{"formula": "Cu2Cl3", "sg": "Cc", "xc": "r2SCAN+U", "theoretical density [g cm⁻³]": 3.56}
{"formula": "Pb₂In(PO₄)(P₂O₇)", "sg": "P2₁/c, no. 14", "xc": "r2SCAN", "mean net atomic charge of Pb from Bader analysis [e]": 1.56, "mean net atomic charge of In from Bader analysis [e]": 2.12, "mean net atomic charge of P from Bader analysis [e]": 3.87, "mean net atomic charge of O from Bader analysis [e]": -1.53}
{"formula": "MgLu₂SnO₆", "sg": "R3̄, no. 148", "xc": "HSE06+BSE", "n_BSE(589 nm)": 2.037}
{"formula": "chromous fluoride (CrF₂)", "sg": "P2₁/c, no. 14", "xc": "B3LYP", "lattice parameter a [angstrom]": 3.616, "cell length b [angstrom]": 4.779, "unit-cell parameter c [angstrom]": 5.569, "unit-cell angle β [deg]": 121.10, "observed": "a = 3.505 Å (diffraction cell quoted from ICSD 31827, on the paper's own axes)"}